Computed values

When the interface of InAs1−xPx (x = 0.625) with In0.8125Al0.1875As0.75P0.25 grown on InP(001) is calculated with HSE06 + spin-orbit coupling, the electron barrier from InAs0.375P0.625 into In0.8125Al0.1875As0.75P0.25 is 0.0768 eV, the hole barrier from InAs0.375P0.625 into In0.8125Al0.1875As0.75P0.25 is -0.0466 eV, the computed band gap E_g of InAs0.375P0.625 is 0.956 eV and the computed band gap E_g of In0.8125Al0.1875As0.75P0.25 is 0.986 eV. We ran r²SCAN+U on La4CuMn3O12 (lanthanum copper manganese oxide) in P-1, #2 and found that its magnetic moment per atom is 0.50 Bohr magnetons per atom. We ran r²SCAN+rVV10 and r²SCAN on Ca2SnSe3 in P-3m1 and found that its frequency of the strongest IR mode is 179 cm⁻¹, its integrated IR intensity (strongest peak) is 935 km/mol, its total infrared absorption intensity is 2235 km/mol and its maximum polar LO phonon wavenumber is 258 cm⁻¹. When Sr2MgIrGa2 intermetallic in Ibam, #72 is calculated with r²SCAN, the worst-axis resistivity scaling figure of merit ρ_0 × λ is 32.6 ×10⁻¹⁶ Ω m². When Mg2Ni2In intermetallic in Immm, #71 is calculated with r²SCAN, the nickel 3d occupation number per atom is 9.0, the centre of gravity of the occupied Ni 3d states with respect to the Fermi energy is -1.67 eV, the indium 5s occupation number per atom is 1.5, the centre of gravity of the occupied In 5s states with respect to the Fermi energy is -6.24 eV, the indium 5p occupation number per atom is 3.1 and the centre of gravity of the occupied In 5p states with respect to the Fermi energy is -3.23 eV. When K2MnGeSe4 in I-42m is calculated with r²SCAN+rVV10 shifted to the HSE06 gap, the computed absorption onset energy minus bandgap is 0.26 eV, the direct absorption edge (α = 10 μm⁻¹) is 3.16 eV, the 589 nm absorption coefficient due to k-conserving transitions is 0.00 per μm and the ideal solar conversion efficiency of a 0.5 micron thick PV cell without phonon-assisted absorption is 6.1 %. We ran r²SCAN on As_Si at the CoSi(001)/Si(001) interface (sheet concentration of 1.35×10¹⁴ atoms/cm²) (remark: a nearly equal site gives another shift; the contact is strongly strained; the reference site may not be converged; an idealized interface; this method failed its lab check) and found that its dopant segregation energy (interface minus Si bulk) is -0.80 eV, its segregation energy E_seg from the CoSi interior is -2.02 eV and its dopant energy difference (CoSi interior minus Si interior) is 1.22 eV. When Rb3Dy3HfSe8 (rubidium dysprosium hafnium selenide) in R-3m, #166 is calculated with r²SCAN+rVV10, the electron DOS mass m_de is 0.63 mₑ, the N_c at room temperature is 1.2e+19 per cm³, the energy separation to the next conduction band is 0.20 eV, the hole eff. mass is 0.68 mₑ, the hole density-of-states effective mass is 1.6 mₑ and the VB effective density of states at room temperature is 5.2e+19 per cm³. We ran BLYP on LiMgVO4 in Cmcm and found that its a-axis lattice constant is 5.740 Å, its b-axis length is 8.721 Å and its length of lattice vector c is 6.317 Å. As measured, it has a = 5.628, b = 8.612, c = 6.238 Å (293 K, diffraction, on the paper's own axes). When MoMnSb (molybdenum manganese antimonide) in F-43m, #216 is calculated with r²SCAN, the maximum sphere-projected spin moment is 0.93 Bohr magnetons. We ran r²SCAN+rVV10 on Gd2NBr3 in P-1, #2 and found that its bromine 4p occupation number per atom is 5.4 and its VBM-referenced center of mass of the occupied Br 4p partial DOS is -2.38 eV. When Sc5Zr4 intermetallic in I4/mmm, #139 is calculated with r²SCAN, the density of states at the Fermi energy is 1.18 per eV per atom. When melt-quenched amorphous hafnium tantalum oxide (Ta/(Hf+Ta) = 0.29) is calculated with r²SCAN+rVV10 (remark: a learned potential made the glass), the phonon heat capacity C_v(100 K) in the harmonic approximation is 0.117 J/(g K), the phonon heat capacity C_v(150 K) in the harmonic approximation is 0.173 J/(g K), the phonon heat capacity C_v(200 K) in the harmonic approximation is 0.217 J/(g K), the phonon heat capacity C_v(250 K) in the harmonic approximation is 0.251 J/(g K), the phonon heat capacity C_v(300 K) in the harmonic approximation is 0.275 J/(g K) and the phonon heat capacity C_v(400 K) in the harmonic approximation is 0.307 J/(g K). When manganese cordierite Mn2Al4Si5O18 (for T = 600 K) is calculated with r²SCAN+U, the median free path of the heat carriers is 25 nm, the κ-weighted median phonon speed is 3.7 km/s and the median heat-carrier lifetime is 6.4 ps. When LaScTe3 in Pnma (at 300 K) is calculated with r²SCAN+rVV10, the κ_L along a is 1.5 W/m-K, the κ_L,b is 1.1 W/m-K and the κ_lat (c axis) is 0.97 W/m-K. We ran r²SCAN on La3RuAg intermetallic in Pnma, #62 and found that its density of states at the Fermi energy is 0.81 per eV per atom.